Computed values

[r²SCAN+rVV10] Pd₃Nd₂Sb₄ (space group No. 54) (remark: 4f moments left out): magnetic moment = 0.00 μB per atom
[HLE17] MgFe3O5 (space group Cmcm) (remark: not the ground state): magnetic moment = 1.56 μB per atom
[r²SCAN+rVV10+SOC] CrSCl, isolated sheet: magnetic moment = 1.00 μB per atom
[DFT (r2SCAN)] BaBePO₄F (space group No. 9): magnetic moment = 0.00 μB per atom
[PBE+U] Ca3Co2O6 (space group R-3c): magnetic moment = 0.00 μB per atom; vs expt.: saturation moment per atom = 0.4182 μB (single crystal, 10 K, SQUID magnetometry)
[DFT (r2SCAN)] ZrSc₇ (space group No. 25): magnetic moment = 0.50 μB per atom
[DFT (r2SCAN)] α-Rh₂O₃: magnetic moment = 0.00 μB per atom
[DFT (r2SCAN)] Ga₉Co₄Y₁₁ (space group No. 65): magnetic moment = 0.00 μB per atom
[DFT (r2SCAN)] PdPt2Ag (space group R-3m): magnetic moment = 0.17 μB per atom
[DFT (r2SCAN)] GaMn₅Ti₆ (space group No. 71): magnetic moment = 0.42 μB per atom
[DFT-PBEsol] ZrMnIr (space group Imma), +1.5% biaxial strain in the (001) plane, other dimensions held: magnetic moment = 0.00 μB per atom
[DFT-PBEsol] MnSrSeO₆ (space group No. 149), cell parameters taken from SrMnSO₆: magnetic moment = 0.33 μB per atom
[r²SCAN+U+rVV10] TlMnIBr2 (space group P21/m): magnetic moment = 0.00 μB per atom
[DFT (r2SCAN)] Al₂AgSc₆ (space group No. 136): magnetic moment = 0.00 μB per atom
[r²SCAN+rVV10] Sn₂Zn₂As₃N (space group No. 5): magnetic moment = 0.00 μB per atom
[DFT (r2SCAN)] Fe4Co3B2 (space group P4/mmm): magnetic moment = 1.67 μB per atom
[DFT (r2SCAN)] LiTi3O4 (space group C2/m) (remark: the magnetic order is undecided): magnetic moment = 0.03 μB per atom
[r²SCAN+U] LiMnF4·H2O (space group Pnma): magnetic moment = 0.44 μB per atom
[r²SCAN+rVV10] Ba8NiCu2 (space group C2/m): magnetic moment = 0.04 μB per atom
[DFT (r2SCAN)] ScZrCo (space group Cmc21): magnetic moment = 0.00 μB per atom
[r²SCAN+rVV10] Cu₂Li₂CsBr₆ (space group No. 2): magnetic moment = 0.09 μB per atom
[DFT (r2SCAN)] Al₄MgCa (space group No. 216): magnetic moment = 0.00 μB per atom
[r²SCAN+rVV10] C₂₄H₃₂FeN₈O₄ (space group No. 2): magnetic moment = 0.00 μB per atom
[DFT (r2SCAN)] AgGe4Te5 (space group I4/mmm): magnetic moment = 0.00 μB per atom